DFT results

Formula, Symmetry, Case, Theory, Remark, Result, measured
Li4SO, P4/mmm, -, rSCAN, doubtful: it includes the strain energy of another functional's geometry, energy relative to the composition-weighted average of Li2O and Li2S in their Fm-3m forms 131.9 meV per atom, -
MgMnSi, P4/nmm, -, r²SCAN, -, ΔEf -0.25 eV per atom, -
SnSe2, R-3m, "temperature: 300, bands: hse06, carriers: electrons, doping: 19", "AMSET (r²SCAN's bands fitted to HSE06's, with spin-orbit coupling)", -, "polar optical phonon (POP) fraction of intrinsic electron scattering at room temperature 85 %; polar optical phonon scattering rate of electrons in the pure crystal at room temperature 53.0 per ps; n-type Seebeck coefficient S (10¹⁹ cm⁻³, 300 K, AMSET) -252 μV K⁻¹", -
Be(BF4)2, I-42d, -, DD-r²SCANH, -, theoretical E_gap 16.28 eV, -
ordered GaP0.25As0.75, P-43m, -, PBEsol, -, harmonic mean of the directional hole effective masses 0.106 m_0; GH 45.48 GPa; E_VRH 112.9 GPa; c11 115.3 GPa; c12 51.53 GPa, -
LiSiBO4, I-4, -, r²SCAN, -, mass per unit volume 2.77 g/cm^3; decomposition energy (negative if stable) -12 meV per atom, -
Lu3ScO6, R-3, -, PBEsol, -, net spin moment 0.00 Bohr magnetons per atom, -
BiSb3Se2Te4, Pm, "sheet, 1-layer", PBE+D3(BJ), -, cleaving energy 0.46 J m⁻², -
ordered GeSe0.5S0.5, Pmc21, -, "an independent-particle absorption spectrum (r²SCAN, shifted to HSE06's gap)", "by direct transitions alone, 0.65 eV above the indirect gap", photon energy at α = 1 × 10⁴ cm⁻¹ 2.20 eV, -
ordered Hf0.75Zr0.25N, Pm-3m, -, r²SCAN, -, net spin moment 0.00 Bohr magnetons per atom, -
GeSb2Te4, R3m, "sheet, 1 layer", rev-vdW-DF2, -, cleaving energy 0.42 J m⁻², -
CdCl2, R-3m, ε_biax = +1% in the (0001) plane, PBE+D3(BJ), -, lowest ω_opt(Γ) (< 0 if imaginary) 124.8 cm^-1; mean clamped-ion dielectric constant 3.456; static refractive index n(0) averaged over directions 1.859; birefringence Δn (ne − no) -0.183, "unstrained CdCl2 (R-3m): refractive index = 1.714 (at 589 nm, least principal value)"
wurtzite ZnSe, P63mc, -, PET-OMat-S (machine-learned potential), -, mean atomic volume 23.6 Å^3/atom, volume = 22.39 Å³/atom (diffraction)
MoTi2N3, I4/mmm, -, PBE, -, "near-Fermi-level density of states (DOS, window half-width ≈ 0.2 eV) 0.498 states/eV per atom", -
cubic perovskite KTaO3, -, external pressure of 20 GPa, PBEsol, -, lowest ω_opt(Γ) (< 0 if imaginary) 131.5 cm^-1, -
Na3Cr2Ti3O10, P2/m, -, r²SCAN+U, -, mass per unit volume 4.00 g/cm^3; decomposition energy (negative if stable) 29 meV per atom, -
Ca3Cd4Si2, Imm2, -, r²SCAN, -, mass per unit volume 4.91 g/cm^3; decomposition energy (negative if stable) 70 meV per atom; cohesive energy (E_coh) 2.55 eV per atom; N(EF) 0.42 per eV per atom, -
AgZn2GaTe4, I-42m, -, r²SCAN+rVV10, -, mean atomic volume 29.1 Å^3/atom, -
SrAg2Ge2, I4/mmm, -, r²SCAN, -, mass per unit volume 6.93 g/cm^3; decomposition energy (negative if stable) -20 meV per atom; cohesive energy (E_coh) 3.42 eV per atom; N(EF) 0.29 per eV per atom, -
BaTiF6, R-3m, -, r²SCAN+rVV10, -, net spin moment 0.00 Bohr magnetons per atom, -
InAl2P2N, P3m1, -, LDA, -, mean atomic volume 18.1 Å^3/atom, -
zinc-blende BP, F-43m, ε_biax = -0.75% in the (110) plane, PET-OMAD-S (machine-learned potential), -, ΔE vs. the undeformed cell 1.581 meV per atom; mean in-plane stress σ∥ (positive = tensile) -2.976 GPa, -
Ra2CrWO6, C2/m, -, r²SCAN+U+rVV10, -, maximum local moment m_max 2.32 μB, -
RuMg, P-6m2, -, LDA, -, mean atomic volume 14.5 Å^3/atom, -